Calculated properties

NaAlCr$_{2}$O$_{8}$ (C2/m, No. 12) was studied in r2SCAN, where its distance to the next valence band equals 0.21 eV.
Y$_{6}$CdIn$_{5}$ (Cmmm, No. 65) was studied in MACE-MPA-0 (machine-learned potential), where its bulk modulus equals 59 GPa.
Within r2SCAN+rVV10, Cs$_{2}$KTlCl$_{6}$ (Fm$\bar{3}$m, No. 225) is found to have an energy above hull of 13 meV/atom, a cohesive energy of 3.11 eV/atom, a density of 3.62 g/cm³ and a formation energy with spin-orbit coupling of -1.827 eV/atom.
Within r2SCAN+rVV10, Ba$_{2}$(CN$_{2}$)Cl$_{2}$ (C2/m, No. 12) is found to have a hole mass (at 2° from a) of 6.2 m_e, a hole mass (along b) of 7.6 m_e and a hole mass (at 2° from the normal to the ab plane) of 40 m_e.
Conduction-band electrons in Sr$_{2}$ScGaS$_{5}$ (Cmc2$_{1}$, No. 36) was studied in r2SCAN + spin-orbit coupling, where its Seebeck coefficient at 300 K (doping 1e+18 per cm³) equals -473 μV/K, its Seebeck coefficient at 300 K (doping 1e+19 per cm³) equals -279 μV/K, its Seebeck coefficient at 300 K (doping 1e+20 per cm³) equals -118 μV/K and its Seebeck coefficient at 300 K (doping 1e+21 per cm³) equals -29 μV/K.
Ag$_{4}$Ge (I4/m, No. 87) was studied in r2SCAN, where its bulk modulus equals 98 GPa.
Within r2SCAN, LiSmCu$_{2}$P$_{2}$ (P$\bar{3}$m1, No. 164) is found to have a resistivity at 300 K (a) of 35 μΩ cm and a resistivity at 300 K (c) of 32 μΩ cm.
Holes in ReTe2 (P-1) was studied in HSE06 + spin-orbit coupling, where its Seebeck coefficient at 300 K (doping 1e+18 per cm³) equals 543 μV/K, its Seebeck coefficient at 300 K (doping 1e+19 per cm³) equals 346 μV/K, its Seebeck coefficient at 300 K (doping 1e+20 per cm³) equals 161 μV/K and its Seebeck coefficient at 300 K (doping 1e+21 per cm³) equals 32 μV/K.
Within r2SCAN + spin-orbit coupling, holes in Zn2GeSiN4 (I-42m) is found to have a highest power factor over relaxation time (300 K) of 20 ×10¹⁰ W/(m K² s), a highest power factor over relaxation time (600 K) of 49 ×10¹⁰ W/(m K² s) and a highest power factor over relaxation time (900 K) of 67 ×10¹⁰ W/(m K² s).
Th$_{3}$VN$_{6}$ (Cmc2$_{1}$, No. 36) was studied in r2SCAN, where its nearest neighbours (V–N) equals 1.78 Å and its nearest neighbours (Th–N) equals 2.33 Å.
Pd$_{8}$B$_{2}$Sb (C2/m, No. 12) was studied in r2SCAN, where its mean interband ε2 from 800 to 2500 nm equals 44.
Co$_{3}$Al$_{9}$Si (P6$_{3}$/mmc, No. 194) was studied in r2SCAN, where its resistivity times mean free path along worst axis equals 27.0 ×10⁻¹⁶ Ω m².
Within r2SCAN+rVV10, Y$_{2}$AgSe (R$\bar{3}$m, No. 166) is found to have a volume of 25.0 Å³ per atom.
Fe$_{5}$Sn (Cmmm, No. 65) was studied in PET-OMat-S (machine-learned potential), where its volume equals 13.2 Å³ per atom.
A random solid solution of Ru$_{0.5}$Mn$_{0.5}$Si (P2$_{1}$3, No. 198) was studied in r2SCAN, where its mixing energy equals -2.1 meV/atom, its interaction parameter equals -0.017 eV per shared site, its net spin moment equals 0.69 μB/atom, its density equals 6.94 g/cm³ and its volume above Vegard's law equals 2.2 %.
Mg$_{2}$NiSn$_{2}$ (C2/m, No. 12) was studied in r2SCAN, where its states at the Fermi level per eV per atom of its element (Ni 3d) equals 0.41, its states at the Fermi level per eV per atom of its element (Sn 5s) equals 0.040 and its states at the Fermi level per eV per atom of its element (Sn 5p) equals 0.35.
Sm$_{3}$NS$_{3}$ (Pnma, No. 62) was studied in the Bethe-Salpeter equation (on r2SCAN's bands), where its binding energy of the lowest singlet exciton by the Bethe-Salpeter equation equals 0.123 eV and its separation of the lowest singlet from the first that isn't dark equals 123 meV.
CdZnGe$_{2}$As$_{4}$ (I$\bar{4}$, No. 82) was studied in PBEsol, where its elastic constant C44 equals 43.94 GPa, its Poisson's ratio (Hill average) equals 0.279, its longitudinal speed of sound in a polycrystal equals 4.460 km/s, its transverse speed of sound in a polycrystal equals 2.471 km/s and its elastic Debye temperature equals 285.2 K.
Sc$_{3}$Cu (Immm, No. 71) was studied in r2SCAN, where its width of hyperbolic range equals 0.00 eV and its mean interband ε2 from 800 to 2500 nm equals 31.
Within HSE06, Y vacancy in Y2ScInS6 (R3) (site 3a at 0 0 0.5) (remark: further charges may be stable) is found to have a transition level above valence band (+3/+1) of 0.69 eV, a transition level below conduction band (+3/+1) of 1.95 eV, a transition level above valence band (+1/-3) of 1.36 eV and a transition level below conduction band (+1/-3) of 1.29 eV.
Within r2SCAN, the 119Sn Mössbauer spectrum of SrMg2Pd2Sn2 (R-3m) is found to have an isomer shift against CaSnO3 or SnO2 (Sn) of 1.89 mm/s, a quadrupole splitting (Sn) of 0.40 mm/s, a field gradient Vzz (Sn) of -4.87 ×10²¹ V/m² and a field gradient's asymmetry (Sn) of 0.00.
ScTaNb2C4 (P2/m) was studied in r2SCAN, where its interband ε2 (0.5 eV) equals 63, its interband ε2 (0.75 eV) equals 20, its interband ε2 (1 eV) equals 12, its interband ε2 (1.25 eV) equals 9.2, its interband ε2 (1.5 eV) equals 7.6 and its interband ε2 (2 eV) equals 7.6.
Within r2SCAN with HSE06 band edges, interstitial tin in KTP-type KSnO(PO$_{4}$) (remark: further charges may be stable) is found to have a zero phonon line (electron capture at charge +3) of 4.85 eV, a relaxation energy (electron capture at charge +3) of 1.31 eV, an emission peak if radiative (electron capture at charge +3) of 3.55 eV and an emission width at 300 K (electron capture at charge +3) of 0.73 eV.
MgFeAlO$_{4}$ (P4$_{1}$22, No. 91) (at 300 kelvin) was studied in r2SCAN+U, where its lattice thermal conductivity (a) equals 20 W/(m K), its lattice thermal conductivity (b) equals 20 W/(m K) and its lattice thermal conductivity (c) equals 22 W/(m K).
Zr$_{3}$Si (Pmmn, No. 59) was studied in MACE-MPA-0 (machine-learned potential), where its volume equals 19.7 Å³ per atom.
Na3Cm2(BO3)3 (Amm2) was studied in HSE06, where its calculated band gap equals 4.82 eV.
Within r2SCAN, RbAlAs$_{2}$O$_{7}$ (P$\bar{1}$, No. 2) is found to have a volume of 13.9 Å³ per atom. When it is measured, the volume is 13.80 Å³/atom (diffraction).
Mg$_{3}$Pt$_{12}$Ge (P4/mmm, No. 123) was studied in r2SCAN, where its resistivity times mean free path along worst axis equals 14.4 ×10⁻¹⁶ Ω m².
Within r2SCAN, a neutral cobalt monovacancy in μ-Nb$_{6}$Co$_{7}$ (Wyckoff site 18h, x = 0.17, y = 0.83, z = 0.93, cobalt-rich growth) is found to have a unrelaxed formation energy of 2.39 eV.
Within HSE06 + spin-orbit coupling, conduction-band electrons in Sr$_{2}$SiO$_{4}$ (Fddd, No. 70) is found to have a Seebeck coefficient at 600 K (doping 1e+18 per cm³) of -475 μV/K, a Seebeck coefficient at 600 K (doping 1e+19 per cm³) of -280 μV/K and a Seebeck coefficient at 600 K (doping 1e+20 per cm³) of -111 μV/K.
Within r2SCAN, the P 2p core level of ZnIn$_{4}$P$_{4}$S (R3m, No. 160) (reference: CoP, in space group 62) is found to have a binding energy from the valence band top of 127.74 eV, a binding energy shift of -1.76 eV, an initial state part of the shift of -2.14 eV and a screening part of the shift of 0.38 eV.
Y2In2Se5S (Cm) (-4.5% uniaxial strain along [001], other dimensions held) was studied in DD-RSH-CAM, where its calculated band gap equals 1.54 eV.